Computed values

orthorhombic O (#67) was studied in HSE06+D3, where its calculated band gap equals 2.05 eV.
Within HSE06@PBE, the rhombohedral KO3Br(11-20) surface (#160) (slab thickness = 5.9 Å) is found to have a calculated band gap of 6.06 eV.
Within r2SCAN+rVV10, monoclinic PtNiSb4 (#10) is found to have a calculated band gap of 0.00 eV.
Measurements on CaBi2 (Cmcm) find a band gap of 0 eV (a metal, no gap). tetragonal CaBi2 (#141) was studied in r2SCAN+rVV10, where its calculated band gap equals 0.00 eV.
triclinic Sc4Zr3O12 (#2) was studied in hybrid DFT (HSE06), where its calculated band gap equals 5.82 eV.
Al2STe2 (Imm2) was studied in DFT (LDA), where its calculated band gap equals 1.93 eV.
triclinic C30H18N6 (#2) was studied in hybrid DFT (HSE06), where its calculated band gap equals 2.85 eV.
In the lab, Ga3P2Sb (alloy, F-43m) shows a band gap of 1.7 eV (film, spectroscopic ellipsometry). Ga3P2Sb (I-4m2) (at 3 GPa) was studied in hybrid DFT (HSE06), where its calculated band gap equals 1.35 eV.
cubic NaAg3TiSe4 (#215) was studied in HISS, where its calculated band gap equals 2.50 eV.
Within DFT (r2SCAN), triclinic Zn2HgSe3 (#1) is found to have a calculated band gap of 0.65 eV.
Within hybrid DFT (HSE06), Pd5Au2Cu (I4/mmm) is found to have a calculated band gap of 0.00 eV.
Within hybrid DFT (HSE06), Sr2EuCu2RuO8 (P4/mmm) is found to have a calculated band gap of 1.24 eV.
W4AuSnC2 (P-6m2) was studied in hybrid DFT (HSE06), where its calculated band gap equals 0.00 eV.
Within hybrid DFT (HSE06), rhombohedral Au2AlInO4 (#166) is found to have a calculated band gap of 1.13 eV.
As measured, BaRu2As2 (I4/mmm) has a band gap of 0 eV (a metal, no gap). Within DFT (r2SCAN), tetragonal BaRu2As2 (#129) is found to have a calculated band gap of 0.00 eV.
tetragonal CsOsP (#129) was studied in hybrid DFT (HSE06), where its calculated band gap equals 0.00 eV.
In the lab, bulk BeGeN2 (Pmc21) shows a band gap of 4.9 eV (powder, diffuse reflectance). Within hybrid DFT (HSE06), the orthorhombic BeGeN2(010) surface (#33) (slab thickness = 8.9 Å) is found to have a calculated band gap of 3.86 eV.
monoclinic Rb3YPu2Se6 (#12) was studied in hybrid DFT (HSE06), where its calculated band gap equals 2.51 eV.
the tetragonal PtCu2Al(100) surface (#119) (slab thickness = 5.6 Å) was studied in r2SCAN+SOC, where its calculated band gap equals 0.00 eV.
monoclinic Cu16Cd8Si8TeSe24S7 (#8) was studied in r2SCANh, where its calculated band gap equals 1.55 eV.
Measurements on unstrained CdS (greenockite, P63mc) find a band gap of 2.4 eV. rock-salt CdS (#225) (biaxially strained by -0.5% in the (110) plane) was studied in hybrid DFT (HSE06), where its calculated band gap equals 1.21 eV.
trigonal MgCdZnO3 (#156) was studied in PBEsol+D3, where its calculated band gap equals 0.55 eV.
trigonal Ce2CmO6 (#164) was studied in hybrid DFT (HSE06), where its calculated band gap equals 0.57 eV.
MgCdZn2Se4 (I-4) was studied in hybrid DFT (HSE06), where its calculated band gap equals 2.47 eV.
Within rev-vdW-DF2, the orthorhombic Y3AsS2(100) surface (#71) (slab thickness = 5.9 Å) is found to have a calculated band gap of 0.00 eV.
As measured, unstrained CuCNS (beta, hexagonal (rhombohedral), R3m) has a band gap of 3.6 eV (powder, UV-visible absorption). 3R beta-CuCNS (R3m) (+2% uniaxial strain along [11-20], other dimensions held) was studied in PBEsol0, where its calculated band gap equals 4.14 eV.
Within hybrid DFT (HSE06), C15H10Cl2N2O2 (P-1) is found to have a calculated band gap of 2.80 eV.
monoclinic Cu3Ag3Al2 (#11) ((2+2) SL) was studied in OFR2, where its calculated band gap equals 0.00 eV.
Within hybrid DFT (HSE06), rhombohedral La7MnCl12 (#148) is found to have a calculated band gap of 0.52 eV.
triclinic C16H15ClN2OS (#2) was studied in hybrid DFT (HSE06), where its calculated band gap equals 3.44 eV.
Within DFT (r2SCAN), Hg3Zn2Be5Te10 (I-42d) is found to have a calculated band gap of 1.62 eV.
Within DFT (r2SCAN), monoclinic Ta2Ru (#12) (ε_[100] = +2.4%, uniaxial) is found to have a calculated band gap of 0.00 eV.